Calculations on Mn<sub>3</sub>Mg<sub>3</sub>Se<sub>4</sub>Te<sub>2</sub> in P3m1, #156 with r2SCAN+rVV10 (remark: not the ground state) yield a mean atomic volume of 28 Å³/atom. Calculations on stannite-type GaZn<sub>2</sub>CuS<sub>4</sub> with r2SCAN shifted to the HSE06 gap yield a refractive index perpendicular to the c axis at 589 nm of 2.55 and an index of refraction for c-polarized light (589 nm) of 2.52. Calculations on VCrF<sub>5</sub> in C2/c, #15 with r2SCAN+U and HSE06 yield a max. polar LO freq. of 734 cm⁻¹. Calculations on Cs2GeF2Cl4 in I4/mmm (at 3 GPa) with r²SCAN yield a static k value of 5. Calculations on Dy3CuSnS7 in P63 with HSE06 (remark: 4f levels left out) yield a calculated minimum direct energy gap of 2.53 eV, a calculated electronic band gap E<sub>g</sub> with SOC included of 2.51 eV and a calculated SOC-corrected minimum direct gap of 2.51 eV. With r2SCAN+rVV10 with HSE06 band edges, we obtain for gadolinium scandate (110) on hexagonal gallium nitride (10-10) (remark: 4f levels left out) a valence band offset E<sub>v</sub>(GdScO<sub>3</sub>) − E<sub>v</sub>(GaN) of -1.15 eV and a conduction band offset E<sub>c</sub>(GdScO<sub>3</sub>) − E<sub>c</sub>(GaN) of 1.94 eV. Calculations on NiSi in Pmmn with r²SCAN yield a calculated VBM–CBM gap of 0.0 eV. In experiments on NiSi (Pnma), the band gap is 0 eV (metallic, no gap). With r2SCAN+rVV10 with HSE06 band edges, we obtain for gallium antimonide (110) on InGaSb<sub>2</sub>(100) [zincblende (110)] (remark: not checked against measurements) a valence band offset E<sub>v</sub>(GaSb) − E<sub>v</sub>(InGaSb<sub>2</sub>) of -0.08 eV and a conduction band offset E<sub>c</sub>(GaSb) − E<sub>c</sub>(InGaSb<sub>2</sub>) of 0.42 eV. With PBEsol, we obtain for AuNb<sub>4</sub>(0 0 1) surface in C2/m, #12 (thickness t = 21.7 Å) a calculated VBM–CBM gap of 0.0 eV. With PBEsol, we obtain for chalcopyrite zinc germanium diarsenide a mean atomic volume of 22 Å³/atom. In the lab, ZnGeAs2 (I-42d) shows a volume of 22.40 Å³/atom (diffraction). Calculations on the (001) surface of Sc4ZrN5 in I4/mmm with PBEsol yield an E<sub>vac</sub> − E<sub>F</sub> of 2.9 eV. With r²SCAN, we obtain for Ga<sub>4</sub>IrNiSr<sub>2</sub> in Amm2, #38 a R at λ = 450 nm of 38 %, a R at λ = 550 nm of 53 %, a R at λ = 633 nm of 61 % and a R at λ = 650 nm of 62 %. With r²SCAN, we obtain for Sr2MgGa7 in P-4m2 (remark: metallic, and in good metals electrons carry most of the heat) a Pugh's ductility index (B/G) of 1.54, a longitudinal acoustic velocity of 4.37 km/s, a shear-wave speed c<sub>s</sub> of 2.58 km/s, an average acoustic velocity of 2.86 km/s, a characteristic Debye temperature Θ of 306 K and a κ<sub>L</sub>,min of 0.69 W m⁻¹ K⁻¹. With r²SCAN, we obtain for Sr2CuZn5 in Cmcm a mean atomic volume of 21 Å³/atom. Calculations on langasite-type Ga<sub>2</sub>Ba<sub>3</sub>Ge<sub>4</sub>O<sub>14</sub> with r²SCAN yield a first moment of the normalized barium partial phonon density of states of 107 cm⁻¹, a first moment of the normalized gallium partial phonon density of states of 250 cm⁻¹, a first moment of the normalized germanium partial phonon density of states of 289 cm⁻¹ and a first moment of the normalized oxygen partial phonon density of states of 455 cm⁻¹. Calculations on Mo<sub>4</sub>V<sub>5</sub>Ti in P4/mmm, #123 with r²SCAN yield a λ at the reflectance dip of 420 nm and a reflectance at the dip of 53 %.